First-principles data

| Compound | Space group | Case | Method | Remark | Result | lab value |
|---|---|---|---|---|---|---|
| Sn in place of Si at the interface of NiSi(101) on Si(111) | - | 1.95×10¹⁴ per cm² | HSE06 | an idealized interface; the same calculation in r2SCAN failed its lab check | relative energy when substituting for Si in the bulk-like region of Si (main interface site = 0) 0.55 eV; energy for Si-site substitution in the third atomic layer of Si with respect to the main interfacial site 0.41 eV; impurity energy on the Si sublattice in the first atomic plane of NiSi, referenced to the principal interfacial site 0.00 eV; energy change on moving the impurity from the main interface site to the Si site in the bulk of NiSi 0.95 eV | - |
| Ti12ZnGa3 | P4/mmm | - | r2SCAN | - | electric field gradient Vzz at Zn -0.16 ×10²¹ V/m²; electric field gradient asymmetry η at the zinc nucleus 0.00; Zn NQCC (absolute value) 0.476 MHz; highest pure quadrupole resonance frequency of zinc 0.143 MHz | - |
| orthorhombic Ti₃Sn₇O₂₀ | Cmmm | V_Ti defect, site 2a at 0 0 0 | r²SCAN with HSE06 band edges | - | number of unpaired spins in charge state +1 1; number of unpaired spins in charge state 0 0.00; number of unpaired spins in charge state -3 1; number of unpaired spins in charge state -4 0.00 | - |
| cubic palladium(II) bromide (PdBr₂) | Pa3̄ | - | r2SCAN | - | average volume per atom 22.7 Å³ per atom | PdBr2 (C2/c): volume 27.39 Å³/atom (diffraction) |
| tetragonal SrGaAlS₄ | P4/nbm | Ga_Al defect | r²SCAN with HSE06 band edges | - | (+/0) CTL above the VBM 0.10 eV; (+/0) CTL below the CBM 3.64 eV | - |
| MgGeAs₂(001) [I4̄2d]/SrTiN₂(001) [P4/nmm] | - | - | r²SCAN+rVV10 with HSE06 band edges | - | valence band lineup (MgGeAs₂ measured from SrTiN₂) 0.41 eV; conduction band lineup (MgGeAs₂ measured from SrTiN₂) 0.01 eV | - |
| K4WO5 | I4 | +1% biaxial strain in the (110) plane | LDA | - | electron band mass 0.66 mₑ | - |
| triclinic NaNpO₂(AsO₄) | P1̄ | - | r²SCAN shifted to the HSE06 gap | - | static refractive index n(0) 1.72; high-frequency dielectric constant ε∞ 2.97; refractive index at 589 nm 1.75; optical birefringence (λ → ∞) 0.070; optical birefringence at 589 nm 0.066; Abbe coefficient 40 | - |
| tetragonal NiRhAl₂ | P4/mmm | - | r2SCAN | - | average volume per atom 12.5 Å³ per atom | - |
| NaP15 | P-1 | holes | HSE06+SOC | - | S (900 K, doping 1e+18 cm⁻³) 755 μV/K; S (900 K, doping 1e+19 cm⁻³) 557 μV/K; S (900 K, doping 1e+20 cm⁻³) 359 μV/K; S (900 K, doping 1e+21 cm⁻³) 163 μV/K | - |
| Pt2Mo-type VNi₂ | Immm | +1.5% shear strain between [010] and [100] | PBEsol | - | average DOS within approximately ±0.2 eV of the Fermi level 0.857 states/eV per atom; Fermi velocity averaged over the Fermi surface 3.492 10⁵ m/s; E_strained − E_unstrained 1.139 meV/atom; shear stress τ 2.202 GPa | - |
| rhombohedral K₂NpIr₃O₁₂ | R3̄m | - | r2SCAN | - | formation energy from the elements -1.50 eV per atom | - |
| tetragonal LaBiOS₂ | - | - | HSE06+SOC | - | undoped Seebeck coefficient α at 600 K (scattering rate ∝ DOS) -270 μV/K; undoped Seebeck coefficient α at 900 K (scattering rate ∝ DOS) -202 μV/K | - |
| rhombohedral NaTlBa₂Br₆ | R3 | - | r²SCAN+rVV10 | - | energy above the convex hull 103 meV/atom; cohesive energy 3.67 eV per atom; crystallographic density Dx 4.22 g/cm³; ΔEf with SOC -1.963 eV per atom | - |
| NaIn2I3 | Immm | - | r²SCAN+rVV10 shifted to the HSE06 gap | - | static refractive index n(0) 2.41; high-frequency dielectric constant ε∞ 5.83; refractive index at 589 nm 2.71; optical birefringence (λ → ∞) 0.155; optical birefringence at 589 nm 0.292; photon energy at which the direct absorption coefficient reaches 1 μm⁻¹ 2.40 eV | - |
| MgPb3TeS2Se | P1 | at 1 GPa | PBEsol | doubtful: the gap is so narrow that the bands may be inverted | electron band mass 0.22 mₑ | - |
| Nb3P2 | Pnma | - | r2SCAN | - | imaginary part of the interband dielectric function at 0.5 eV 78; imaginary part of the interband dielectric function at 0.75 eV 59; imaginary part of the interband dielectric function at 1 eV 42; imaginary part of the interband dielectric function at 1.25 eV 36; imaginary part of the interband dielectric function at 1.5 eV 28; imaginary part of the interband dielectric function at 2 eV 23 | - |
| monoclinic CsKAuF₆ | Cm | - | r2SCAN | - | energy above the convex hull 21 meV/atom; cohesive energy 3.19 eV per atom; crystallographic density Dx 5.07 g/cm³; ΔEf with SOC -2.074 eV per atom | - |
| β-lanthanum disulfide | - | - | r²SCAN+SOC | The undoped crystal's own electrons and holes change the coefficient by 10 μV/K or more up to 10¹⁸ per cm³ at 900 K, and the second set's often at heavier doping and lower temperature too. Those values hang on the gap, and on giving electrons and holes the same relaxation time. r2SCAN usually makes a gap too narrow. HSE06 gives these bands a gap of 1.30 eV | undoped electrical conductivity over relaxation time at 600 K 0.00099 ×10¹⁸ per Ω m s; undoped electrical conductivity over relaxation time at 900 K 0.032 ×10¹⁸ per Ω m s | - |
| orthorhombic Mo₅WAl₈ | Amm2 | - | MS-PBEl | doubtful: it includes the strain energy of another functional's geometry | ΔH_mix relative to W₃Al₄ (I4/mmm) and Mo₃Al₄ (I4/mmm) -3.771 meV/atom | - |
| tetragonal Ti₄CoSi | P4/mcc | - | r2SCAN | - | formation energy from the elements -0.40 eV per atom | - |
| monoclinic Mg₂CdTe₃ | Cc | V_Te defect, site 4a at 0.37 0.09 0.12, in the growth that favours it most | r²SCAN+rVV10 with HSE06 band edges | further charges may be stable | formation energy in the +2 charge state with the Fermi level at the valence band maximum -0.16 eV; formation energy in the +1 charge state with the Fermi level at the valence band maximum 1.47 eV; formation energy in the 0 charge state with the Fermi level at the valence band maximum 2.19 eV; formation energy in the -1 charge state with the Fermi level at the valence band maximum 4.47 eV; formation energy in the -2 charge state with the Fermi level at the valence band maximum 6.75 eV | - |
| rhombohedral RbLaO₂ | R3̄m | holes | r²SCAN+SOC | - | S (600 K, doping 1e+18 cm⁻³) 809 μV/K; S (600 K, doping 1e+19 cm⁻³) 611 μV/K; S (600 K, doping 1e+20 cm⁻³) 414 μV/K; S (600 K, doping 1e+21 cm⁻³) 226 μV/K | - |
| rhombohedral Na₃Y₃TeS₈ | R3̄m | - | r2SCAN | - | average partial charge on sodium by Bader partitioning 0.87 e; average partial charge on yttrium by Bader partitioning 2.03 e; average partial charge on tellurium by Bader partitioning 1.29 e; average partial charge on sulfur by Bader partitioning -1.25 e | - |
| monoclinic HfNb₅C₄ | C2/m | - | r2SCAN | - | shear modulus 116 GPa; modulus of elasticity 299 GPa; Poisson's ratio 0.29; crystallographic density Dx 8.59 g/cm³; K 234 GPa; Ranganathan–Ostoja-Starzewski anisotropy index 0.42 | - |
| PbSe(100) [Fm3̄m] on a PbBr₂(100) [Pnma] substrate | - | - | r²SCAN+rVV10 | - | ideal work of separation 0.35 J/m2; shortest film–substrate distance 2.80 Å; interfacial dipole energy -0.97 eV | - |
| Rb4BeP2 | R-3m | - | PBEsol | doubtful | mean high-frequency relative permittivity 4.548; n∞ (orientational average) 2.133 | - |
| triclinic Fe₇Ti₅O₁₈ | P1 | - | r²SCAN+U+rVV10 | - | shear modulus 72 GPa; modulus of elasticity 192 GPa | - |
| monoclinic Ga(SO₄)F | C2/c | - | r2SCAN | - | phonon free energy Fph(50 K) 91 meV/atom; phonon free energy Fph(100 K) 90 meV/atom; phonon free energy Fph(200 K) 82 meV/atom; phonon free energy Fph(298 K) 68 meV/atom; phonon free energy Fph(600 K) -6 meV/atom; phonon free energy Fph(1000 K) -156 meV/atom | - |
| orthorhombic BaY₂S₄ | Cmcm | - | r²SCAN+rVV10 | - | compression modulus 67 GPa | - |
| NaMgHgSb | F-43m | - | PET-OMAD-S (machine-learned potential) | - | frequency of the lowest Γ-point optical mode (negative values denote imaginary frequencies) 64.65 cm-1 | - |
| monoclinic hexaindium heptasulfide (In₆S₇) | P2₁/m | V_In defect, site 2e at 0.47 0.25 0.78 | r²SCAN with HSE06 band edges | - | (3+/+) CTL above the VBM 0.13 eV; (3+/+) CTL below the CBM 0.67 eV; (+/−) CTL above the VBM 0.18 eV; (+/−) CTL below the CBM 0.62 eV | - |